Compound, Space group, Case, lab value, Theory, Remark, Result
URh2Si2, I4/mmm, -, -, optB86b-vdW, -, total magnetic moment per atom 0.0 μB/atom
NdTm3S6, P2_1/m, -, -, r2SCAN meta-GGA, -, ρ 6.12 g/cm³; decomposition energy ΔEd (compound minus competing phases) -9 meV atom⁻¹
"Zr–Ti–Si metallic glass (75 at.% Zr, 18 at.% Ti and 7 at.% Si)", -, -, -, r2SCAN meta-GGA, a learned potential made the glass; some cells are partly ordered, harmonic lattice specific heat CV at 100 K 0.216 kJ/(kg K); harmonic lattice specific heat CV at 150 K 0.262 kJ/(kg K); harmonic lattice specific heat CV at 200 K 0.283 kJ/(kg K); harmonic lattice specific heat CV at 250 K 0.294 kJ/(kg K); harmonic lattice specific heat CV at room temperature 0.300 kJ/(kg K); harmonic lattice specific heat CV at 400 K 0.307 kJ/(kg K)
PdAu3Al2, C2/m, -, -, r2SCAN meta-GGA, -, unscreened plasma energy of the conduction electrons 5.97 eV; lowest of the three principal unscreened plasma energies 5.20 eV; plasmonic quality factor −ε1/ε2 at 633 nm 0.90; solar energy absorption of an opaque layer 28 %; luminous transmittance T_lum for a 10 nm thin film 31 %; hyperbolic bandwidth 0.00 eV
KVO3, Pbcm, -, volume = 15.87 Å³/atom (diffraction), PBE+U, -, V/N 17 Å^3/atom
α-WB, -, -, "WB (β, orthorhombic Bf CrB-type, Cmcm): Young's modulus = 608 GPa", DFT-LDA, -, rigidity modulus μ of the isotropic aggregate 223 GPa; effective isotropic Young modulus Y 558 GPa; isotropic Poisson ratio ν 0.253; elastic constant C11 611 GPa; elastic constant C12 259 GPa; elastic constant C13 253 GPa
K8PuO6, R-3, -, -, r2SCAN+rVV10, -, electric field gradient Vzz at O 4.01 ×10²¹ V/m²; (Vxx − Vyy)/Vzz at the O site 0.45; absolute value of eQV_zz/h at the oxygen nucleus 2.48 MHz; max. NQR freq. (O) 0.717 MHz
IrPdGeSi, Pmn2_1, -, -, DFT (PBEsol), -, bulk elastic modulus 190 GPa
NaCaAlF6, P321, -, -, r2SCAN meta-GGA, -, largest ωLO among the polar modes 675 cm-1
"a-Mo–Ti–W–B (44 at.% Mo, 10 at.% Ti, 6 at.% W and 40 at.% B)", -, -, -, r2SCAN meta-GGA, a learned potential made the glass, mass density 8.62 g/cm³
CaBiO3, R3, -, -, r2SCAN meta-GGA, -, max. EO coefficient rij 7.35 pm/V; maximum electro-optic figure of merit n³r 74.8 pm/V; maximum electro-optic figure of merit n³r/ε (ε along the field) 4.18 pm/V
TiOsAl2, F-43m, -, -, SevenNet-l3i5 (machine-learned potential), -, V/N 14 Å^3/atom
Ba2Cu7(AsO4)6, P-1, evaluated at temperature T = 300 K, -, r2SCAN meta-GGA, -, upper cut-off frequency enclosing 50% of the integrated spectral thermal conductivity κ(ω) 38 cm-1; upper cut-off frequency enclosing 90% of the integrated spectral thermal conductivity κ(ω) 144 cm-1
Ce2CuRuSi2, P-4m2, +1.5% biaxial strain in the (001) plane, -, r2SCAN meta-GGA, -, DOS within ~0.2 eV of EF 1.396 states/eV per atom; spin polarisation of the electronic states near the Fermi level 59.24 %; maximum spin magnetic moment on a single atom 0.943 μ_B
GaSb (100)/Ge (100) interface, -, -, "the interface of Ge with GaSb: valence band offset = 0.2 eV (in size, (110) face, amorphous Ge on GaSb(110), staggered gaps, photoemission), conduction band offset = 0.2 eV (in size, (110) face, amorphous Ge on GaSb(110), staggered gaps, photoemission)", r2SCAN+rVV10 with HSE06 band edges, -, valence band offset ΔEv (positive if lower in the substrate) -0.238 eV; conduction band offset ΔEc (positive if lower in the substrate) -0.295 eV
Co2Fe2Ni3, Cm, -, -, EAM (force field), without LO-TO splitting, highest-frequency Γ mode without LO–TO splitting 292 cm-1
ZrGe, Cmcm, -, -, SCAN, -, formation enthalpy -0.9 eV atom⁻¹
Pd3S, Cmcm, electrons, -, r2SCAN with spin–orbit coupling, "The undoped crystal's own electrons and holes change the coefficient by 10 μV/K or more up to 10²¹ per cm³ at 300 K, up to 10²¹ at 600 K and up to 10²¹ at 900 K, and the second set's often at heavier doping and lower temperature too. Those values, of which some even have their sign reversed, hang on the overlap, and on giving electrons and holes the same relaxation time. r2SCAN can close a real gap. HSE06 gives these bands no gap", Seebeck coefficient S at T = 600 K and doping concentration 1e+18 cm⁻³ -6 μV/K; Seebeck coefficient S at T = 600 K and doping concentration 1e+19 cm⁻³ -6 μV/K; Seebeck coefficient S at T = 600 K and doping concentration 1e+20 cm⁻³ -8 μV/K; Seebeck coefficient S at T = 600 K and doping concentration 1e+21 cm⁻³ -20 μV/K
PdNb2O6, C2/c, evaluated at temperature T = 300 K, -, r2SCAN meta-GGA, -, frequency ω at which the normalized cumulative κL of 100 nm grains reaches 50% 83 cm-1; frequency ω at which the normalized cumulative κL of 100 nm grains reaches 90% 248 cm-1
Al2GeO5, Cmcm, -, -, PET-MAD-S 1.6+D3(BJ) (machine-learned potential), -, V/N 10 Å^3/atom
a-SiAlBOx (Si:Al:B = 60:27:13), -, -, -, r2SCAN with HSE06's shift, a learned potential made the glass, calculated Tauc gap energy ET 6.971 eV; index of refraction (n) for 633 nm light 1.509
CdSiAsP, Cc, "Cd vacancy, in the growth that favours it most", -, r2SCAN with HSE06 band edges, -, formation energy with the Fermi level at midgap 1.34 eV
RbSbS2, P-1, -, -, r2SCAN+rVV10, -, energy above the hull (EAH) 0.0 meV atom⁻¹; cohesive energy Ec 3.32 eV atom⁻¹; ρ 3.85 g/cm³; formation energy with SOC -0.868 eV atom⁻¹
ordered PdTe0.75Se1.25, P3m1, -, -, mBEEF, -, formation enthalpy -0.3 eV atom⁻¹